DFT results

With r²SCAN, we obtain for AgCa2YS4 (#10) (remark: without LO-TO splitting) a highest zone-center phonon frequency of 296 cm⁻¹. With PBEsol, we obtain for NbCuRhAl (P4mm) a resistivity times mean free path, ρλ (mean over directions) of 9.778 10⁻¹⁶ Ω m², a resistivity times mean free path, ρλ (in the basal plane) of 8.137 10⁻¹⁶ Ω m², a resistivity times mean free path, ρλ (along c) of 16.38 10⁻¹⁶ Ω m², a Poisson's ratio (Hill average) of 0.290, a longitudinal speed of sound in a polycrystal of 6.065 km/s and a transverse speed of sound in a polycrystal of 3.299 km/s. Calculations on an atomically thin sheet of hexagonal graphite (carbon) (2 layers) with r²SCAN+rVV10 yield a cleavage energy of 0.4 J/m². With TPSS, we obtain for Mg2CdZn3O6 (#47) a calculated band gap of 1.0 eV. Calculations on Sm2Pt2Sb (#127) with PBE (remark: 4f levels left out) yield a calculated band gap of 0.0 eV. Calculations on InSb deformed to +0.4% strain with PBEsol yield an energy above the binaries of 0.0 meV per atom. With DD-r²SCANH with spin-orbit coupling, we obtain for TlC4N3 (P-1) an excess of the least direct gap over the band gap by DD-r2SCANH of 0.07 eV. With PBEsol, we obtain for Nb2CuC MAX phase a density of 7.93 g/cm³ and a states at Fermi level of 0.74 per eV per atom. With PBEsol, we obtain for zinc-blende ZnS (F-43m) (+0.75% uniaxial strain along [111]) (remark: doubtful) a mean transverse strain of -0.155 %. Calculations on BaSrNBr (#10) with PBEsol (remark: doubtful) yield a mean electronic relative permittivity of 5.386 and a long-wavelength refractive index (mean over directions) of 2.321. With PET-OMAD-S (machine-learned potential), we obtain for cubic zirconium trialuminide (remark: without LO-TO splitting) a highest zone-center phonon frequency of 312 cm⁻¹. With PBEsol, we obtain for LiMgRhSn (F-43m) a density of states within about 0.2 eV of the Fermi level of 0.411 states/eV per atom, a mean Fermi velocity of 7.781 10⁵ m/s, a shear modulus (Hill average) of 47.64 GPa, a Young's modulus (Hill average) of 123.0 GPa, an elastic constant C11 of 129.8 GPa and an elastic constant C12 of 82.08 GPa. Calculations on wurtzite Si0.5Ge0.5 (+2.4% biaxial strain in the (0001) plane) with PBE yield an energy relative to the unstrained cell of 14.19 meV/atom and a mean in-plane stress, positive in tension of 4.037 GPa. With HSE06 with spin-orbit coupling, we obtain for Rb2Ac2SeS3 (Pm) a calculated band gap of 3.4 eV. Calculations on TiCrP (#189) with r²SCAN yield a formation energy of -0.9 eV per atom. With EAM (force field), we obtain for Co3NiAl4 (Im-3m) an energy of mixing from NiAl and CoAl in the Pm-3m structure of 32.19 meV/atom. Calculations on In2Cr3O12 (#155) with r²SCAN+U yield a volume of 18 Å³ per atom. Calculations on rock salt cadmium selenide with vdW-DF-C09 yield a mean Fermi velocity of 4.247 10⁵ m/s and an energy relative to the wurtzite structure of 8.58 meV/atom. Calculations on YAlSi (#187) with phonons alone in PBEsol, at 300 K yield a mean free path of electrons at 300 K of 27.0 nm. Calculations on K2Mg2BiSb2 (#129) with r²SCAN yield a volume of 34 Å³ per atom. With r²SCAN+rVV10, we obtain for Rb3Sn2Br9 (#156) a volume of 35 Å³ per atom. With PET-OMAD, we obtain for TcAlSi (P4/nmm) a rise of pressure for each kelvin at fixed volume and 300 K by a learned potential of 4.30 MPa/K. Calculations on δ-AuSn with RPBE yield a volume of 25 Å³ per atom. In the lab, it shows a volume of 22.35 Å³/atom (diffraction). With r²SCAN, we obtain for ZrGeTe (P4/nmm) a density of 6.76 g/cm³, a cohesive energy of 4.84 eV/atom and a states at Fermi level of 0.22 per eV per atom. Experiment gives ZrGeTe (P4/nmm) a density of 7.51 g/cm³ (tetragonal, directly measured, not X-ray). Calculations on KB5C (#139) with r²SCAN yield a density of 2.49 g/cm³ and a cohesive energy of 5.82 eV/atom. Calculations on Zn2SiO4 (I-42d) with DD-r²SCANH with spin-orbit coupling yield a calculated band gap of 6.4 eV. Measurements on Zn2SiO4 (willemite, R-3) find a band gap of 5.4 eV. Calculations on an atomically thin sheet of PtO2 (platinum dioxide) (two layers, parallel, O over O) with PBE+D3(BJ) yield a binding energy of the two layers of 0.265 J/m². With G0W0 with spin-orbit coupling, we obtain for TlSbF6 (thallium hexafluoroantimonate) (#148) a calculated band gap of 7.8 eV. With r²SCAN, we obtain for Heusler TmNi2Sn a density of 10.43 g/cm³, an energy above competing phases of 55 meV/atom and a states at Fermi level of 0.63 per eV per atom. With r²SCAN, we obtain for a H interstitial in alpha-alumina (#167) a binding energy of one added H atom of -3.62 eV, a volume that one added H atom takes up of 2.6 Å³ and a change of the cell's net moment with one H atom added of 1 μB. Calculations on Na3Sm2(BO3)3 (Cm) with r²SCAN, of the electrons alone, at long wavelengths yield a refractive index of 1.734 and a birefringence of 0.036. Calculations on the (001) facet of NbSn2 (#70) with r²SCAN+rVV10 yield a work function of 4.4 eV.